Calculated properties

Formula, Symmetry, System, Functional, Remark, Result, expt.
CoP, Pnma, -, r2SCAN meta-GGA, -, absorptive part of the interband relative permittivity at 0.5 eV 25; absorptive part of the interband relative permittivity at 0.75 eV 14; absorptive part of the interband relative permittivity at 1 eV 13; absorptive part of the interband relative permittivity at 1.25 eV 13; absorptive part of the interband relative permittivity at 1.5 eV 14; absorptive part of the interband relative permittivity at 2 eV 21, -
cadmium chromium vanadium oxide CdCr2VO6, R3, -, SevenNet-0 (machine-learned potential), -, modulus of rigidity (Hill average) 50.80 GPa; E_Hill 138.6 GPa; elastic tensor component C11 253.3 GPa; elastic tensor component C12 163.5 GPa; elastic tensor component C13 124.6 GPa; elastic tensor component C33 217.6 GPa, -
Na3Cr3SiS8, R-3m, -, r2SCAN meta-GGA, -, Bader partial charge averaged over Na sites 0.86 e; Bader partial charge averaged over Cr sites 1.43 e; Bader partial charge averaged over Si sites 2.44 e; Bader partial charge averaged over S sites -1.16 e, -
CsLi2As, R-3m, -, HSE06 hybrid DFT, -, calculated bandgap 1.1 eV, -
CsRbCaClI3, Imm2, -, r2SCAN meta-GGA, without LO-TO splitting, highest Γ-point phonon frequency 272 cm-1, -
K2(OH)Br, P2_1/m, -, HSE06 hybrid DFT, -, calculated bandgap 5.2 eV, -
MgHf4TiNi6 intermetallic, Imm2, -, MACE-MPA-0 (machine-learned potential), -, transverse wave speed cT in a polycrystalline solid 1.990 km s⁻¹; Debye temperature derived from elastic moduli 266.7 K, -
osmium indium oxide OsInO4, P2_1/c, -, r2SCAN meta-GGA, -, magnetic moment 0.4 Bohr magnetons per atom, -
MgGa2Se4, P-42m, on the lattice of MgAl2Se4, revPBE0, -, calculated smallest valence-to-conduction band gap at the same k-point 3.023 eV, "unstrained MgGa2Se4 (defect chalcopyrite-like, tetragonal, I-4): band gap = 2.96 eV (powder, 300 K, UV-Vis-NIR diffuse reflectance)"
PtGeTe, P2_13, -, r2SCAN meta-GGA, -, maximum phonon frequency 229 cm-1; maximum ωLO(Γ) 226 cm-1; centroid of the phonon DOS 154 cm-1; ΘD from the first moment of the phonon DOS 295 K; widest gap in the phonon density of states 19 cm-1; phonon zero-point energy EZP 28.6 meV/atom, -
chalcopyrite BeGeAs2, -, -, r2SCAN meta-GGA, -, elastic tensor component C33 136.9 GPa; elastic tensor component C44 70.19 GPa; Poisson's ratio (Voigt–Reuss–Hill average) 0.199; longitudinal sound speed in the polycrystalline material 5.647 km s⁻¹; transverse wave speed cT in a polycrystalline solid 3.460 km s⁻¹; Debye temperature derived from elastic moduli 420.2 K, -
Y3Pd2In4 intermetallic, P-6, -, r2SCAN meta-GGA, -, cell volume per atom 23 Å3/atom, -
ruthenium palladium silicide Ru5PdSi4, P4/mmm, -, r2SCAN meta-GGA, -, density ρ 9.399 g/cc; average nearest-neighbor distance ⟨dNN⟩ 2.497 Å; cell parameter a 2.888 Å; lattice constant c 15.34 Å; Pd-site bond length averaged over the 8 nearest neighbours 2.796 Å, -
scandium hafnium boride Sc2HfB6, P6/mmm, -, r2SCAN meta-GGA, -, formation energy from the elements -1.0 eV atom⁻¹, -
P4132 Mo3Al2C(100) on Im-3m Mo(100), -, -, r²SCAN+rVV10, -, interfacial work of separation 6.03 J/m2; minimum distance across the interface d_min 2.10 Å; work function difference (Mo3Al2C minus Mo) 0.267 eV, -
γ′-TaCo3, -, shear strain of +1.5% between the [001] and [110] directions, r2SCAN meta-GGA, -, electronic DOS in a window of about ±0.2 eV centered on the Fermi energy 0.718 states/eV per atom; ⟨vF⟩ 2.931 10⁵ m/s; ΔE vs. the undeformed cell 1.566 meV/atom; stress in shear 2.846 GPa, -
ScF3, Pm-3m, -, r2SCAN meta-GGA, -, calculated bandgap 7.0 eV, -
CaRhAl intermetallic, Pnma, -, r2SCAN meta-GGA, -, N(EF) 0.48 per eV per atom, -
Sc2Ru3Si4, C2/c, -, r2SCAN meta-GGA, -, unscreened Drude plasma energy 1.11 eV; lowest principal unscreened plasma frequency 1.01 eV; lowest volume plasmon energy Ep 20.42 eV; solar absorptance of an opaque sample 51 %; T_vis of a 10 nm film 19 %; hyperbolic spectral bandwidth Δ(ħω) 0.00 eV, -
barium zinc fluoride Ba2ZnF8, C2/m, -, r2SCAN meta-GGA, -, density ρ 5.05 g/cc, -
barium ruthenium oxide Ba2RuO5, I4mm, -, r2SCAN meta-GGA, -, cell volume per atom 17 Å3/atom, -
"BaTiO3(11-20) (R3m) covered by GaAs(110) (F-43m), lattice match 2", -, -, r²SCAN+rVV10 with HSE06 band edges, -, valence band discontinuity ΔEv (positive if higher in GaAs) 2.32 eV; conduction band discontinuity ΔEc (positive if higher in GaAs) -0.0382 eV, -
ZnSiP, C2/m, -, r²SCAN + spin-orbit coupling, "The undoped crystal's own electrons and holes change the coefficient by 10 μV/K or more up to 10¹⁹ per cm³ at 300 K, up to 10²⁰ at 600 K and up to 10²⁰ at 900 K, and the second set's often at heavier doping and lower temperature too. Those values, of which some even have their sign reversed, hang on the overlap, and on giving electrons and holes the same relaxation time. r2SCAN can close a real gap. HSE06 gives these bands a gap of 0.37 eV", Seebeck coefficient S of the undoped material in its most conductive direction at 600 K -12 μV K⁻¹; Seebeck coefficient S of the undoped material in its most conductive direction at 900 K -31 μV K⁻¹; intrinsic S at T = 300 K along the principal axis with the second-largest σ -40 μV K⁻¹; intrinsic S at T = 600 K along the principal axis with the second-largest σ -31 μV K⁻¹; intrinsic S at T = 900 K along the principal axis with the second-largest σ -26 μV K⁻¹, -
thallium cobalt indium fluoride TlCoInF6, C2/m, -, r²SCAN+U, -, average Bader volume per Tl atom 34.1 Å3; average Bader volume per Co atom 9.1 Å3; average Bader volume per In atom 11.2 Å3; average Bader volume per F atom 15.4 Å3, -
sodium lithium indium iodide Na2LiInI4, I4/mmm, -, DFT (PBEsol), -, hole effective mass mh* harmonically averaged over directions 0.205 m_e; modulus of rigidity (Hill average) 8.66 GPa; E_Hill 22.38 GPa; elastic tensor component C11 38.63 GPa; elastic tensor component C12 5.01 GPa, -
orthorhombic I, Cmce, -, revPBE, it relaxed far from the starting structure, calculated bandgap 1.2 eV, band gap = 1.25 eV
Zr4Pd7Ga6 intermetallic, Im-3m, -, r2SCAN meta-GGA, "metallic, and in good metals electrons carry most of the heat", K/μ 2.13; longitudinal wave speed cL 5.22 km s⁻¹; transverse sound velocity 2.80 km s⁻¹; vm 3.13 km s⁻¹; Debye temperature (ΘD) 365 K; lower limit of lattice thermal conductivity 0.92 W m-1 K-1, -
AuCu3Al2 intermetallic, I4_1/amd, "(001) slab, 11.5 Å slab", HSE06 hybrid DFT, -, work function φ 4.5 eV, -
GaAlCr2O6, R3, -, r²SCAN+U, -, maximum phonon frequency 736 cm-1; maximum ωLO(Γ) 734 cm-1; centroid of the phonon DOS 435 cm-1; ΘD from the first moment of the phonon DOS 834 K; widest gap in the phonon density of states 0 cm-1; phonon zero-point energy EZP 80.9 meV/atom, -
Cd4SSe3, I-42m, -, r2SCAN meta-GGA, -, minimum optical phonon frequency ω_min at the Γ point (imaginary modes negative) 44.37 cm-1, -
Na2U2HfS6, C2/m, -, r2SCAN meta-GGA, -, magnetic moment 0.5 Bohr magnetons per atom, -
yttrium aluminum chromium oxide Y2AlCrO6, P2_1/c, -, r²SCAN+U, -, yttrium electric field gradient (Vzz) -7.10 ×10²¹ V/m²; (Vxx − Vyy)/Vzz at the Y site 0.02; aluminum electric field gradient (Vzz) 0.42 ×10²¹ V/m²; (Vxx − Vyy)/Vzz at the Al site 0.75; magnitude of CQ(Al) 1.48 MHz; highest nuclear quadrupole resonance frequency of aluminum 0.409 MHz, -